First-principles data

We ran DFT-r2SCAN on Na2BeSiSe4 in I-42m, tetragonal and found that its computed direct gap E_g^dir is 2.75 eV.
When K2In2Al3F13 in P2/m, monoclinic is calculated with DFT-HSE06, the computed direct gap E_g^dir is 4.39 eV.
We ran DFT-HSE06 on Y(NH2)3 in P63/m and found that its computed direct gap E_g^dir is 4.17 eV.
When K2SnGeBr6 in R3, rhombohedral is calculated with r²SCAN+rVV10, the computed direct gap E_g^dir is 1.80 eV.
As measured, RbBiS2 (R-3m) has a band gap of 1.36 eV (300 K, thermal gap). We ran HSEsol on RbBiS2 in R-3m, rhombohedral and found that its computed direct gap E_g^dir is 2.38 eV, its computed band gap including spin-orbit coupling is 1.41 eV, its theoretical density is 5.36 g/cm3 and its signed distance to the hull of all other phases (positive above) is -47 meV atom⁻¹.
We ran DFT-HSE06 on magnesium hexafluorozirconate (MgZrF6) in Imm2, orthorhombic and found that its computed direct gap E_g^dir is 7.69 eV.
When TaNbO2N2 in P21, monoclinic is calculated with r²SCANh, the computed direct gap E_g^dir is 3.00 eV, the theoretical density is 8.71 g/cm3 and the signed distance to the hull of all other phases (positive above) is 0 meV atom⁻¹.
We ran DFT-HSE06 on KPdRhF6 in Pmmm and found that its computed direct gap E_g^dir is 2.24 eV and its theoretical density is 4.22 g/cm3.
When CsLuF4 in P4/mbm, tetragonal is calculated with DFT-HSE06, the computed direct gap E_g^dir is 8.00 eV.
We ran r²SCAN+U on Rb2BaNi2O5 in Cmcm, orthorhombic and found that its computed direct gap E_g^dir is 1.51 eV.
When K10Pd5Cl24 in P4mm is calculated with HSEsol, the computed direct gap E_g^dir is 1.90 eV, the theoretical density is 2.74 g/cm3 and the signed distance to the hull of all other phases (positive above) is 11 meV atom⁻¹.
When K4Mn3F12 in I4/mmm, tetragonal is calculated with r²SCAN+U, the computed direct gap E_g^dir is 0.65 eV.
We ran DFT-HSE06 on Sc2MoO6 in P312, trigonal and found that its computed direct gap E_g^dir is 3.52 eV.
We ran DFT-HSE06 on Ra3Ba5Pb4 in Pm, monoclinic and found that its computed direct gap E_g^dir is 0.24 eV.
We ran DFT-HSE06 on Ag3I2Cl in Imm2, orthorhombic and found that its computed direct gap E_g^dir is 2.47 eV.
When KMn4O8 in C2/m is calculated with DFT-HSE06, the computed direct gap E_g^dir is 2.51 eV and the theoretical density is 3.42 g/cm3.
Measurements on Ba2YNbO6 (Fm-3m) find a band gap of 3.8 eV (powder, diffuse reflectance) and a density of 6.11 g/cm³. We ran DFT-HSE06 on BYNO (Ba2YNbO6) in Fm-3m, cubic and found that its computed direct gap E_g^dir is 4.55 eV, its theoretical density is 6.11 g/cm3 and its signed distance to the hull of all other phases (positive above) is -46 meV atom⁻¹.
When CsKCd2F6 in R32, rhombohedral is calculated with DFT-HSE06, the computed direct gap E_g^dir is 5.39 eV.
Experimentally, CdIn2Se4 (P-42m) has a smallest direct gap of 1.64 eV (α, optical absorption). We ran r²SCAN+rVV10 on α-cadmium indium selenide and found that its computed direct gap E_g^dir is 1.35 eV.
When Cs3Au3Sb2 in R-3m, rhombohedral is calculated with DFT-HSE06, the computed direct gap E_g^dir is 1.81 eV.
When WMoF6 in P31c, trigonal is calculated with DFT-r2SCAN, the computed direct gap E_g^dir is 2.05 eV.
When Mg3PoSe2 in P63/mmc, hexagonal is calculated with DFT-HSE06, the computed direct gap E_g^dir is 1.13 eV.
We ran r²SCAN+U on cobalt(II) fluoride (CoF2) in Pa-3, cubic and found that its computed direct gap E_g^dir is 3.95 eV.
When NaAu3Te2 in P-3m1, trigonal is calculated with HSEsol, the computed direct gap E_g^dir is 1.51 eV, the theoretical density is 7.99 g/cm3 and the signed distance to the hull of all other phases (positive above) is 74 meV atom⁻¹.
We ran DFT-HSE06 on NaAlSe2 in I-42d and found that its computed direct gap E_g^dir is 3.68 eV.
When La2HgO2S2 in P42/nmc, tetragonal is calculated with DFT-HSE06, the computed direct gap E_g^dir is 2.66 eV, the theoretical density is 6.58 g/cm3 and the signed distance to the hull of all other phases (positive above) is 28 meV atom⁻¹.
We ran DFT-r2SCAN on Tl3SbS3 in R3m, rhombohedral and found that its computed direct gap E_g^dir is 1.78 eV.
When Li2BaCaI6 in Amm2 is calculated with DFT-HSE06, the computed direct gap E_g^dir is 4.24 eV.
We ran DFT-HSE06 on barium hydride fluoride (BaHF) in F-43m, cubic and found that its computed direct gap E_g^dir is 4.99 eV.
In the lab, KCuO (KAgO type, I-4m2) shows a density of 3.27 g/cm³ (directly measured density). When KCuO in I4/mmm is calculated with DFT-HSE06, the computed direct gap E_g^dir is 2.87 eV, the theoretical density is 3.27 g/cm3 and the signed distance to the hull of all other phases (positive above) is -62 meV atom⁻¹.
We ran DFT-HSE06 on Th(CN2)2 in I4/mcm and found that its computed direct gap E_g^dir is 3.06 eV.
When KCu2TaSe4 in Ama2, orthorhombic is calculated with DFT-HSE06, the computed direct gap E_g^dir is 2.51 eV.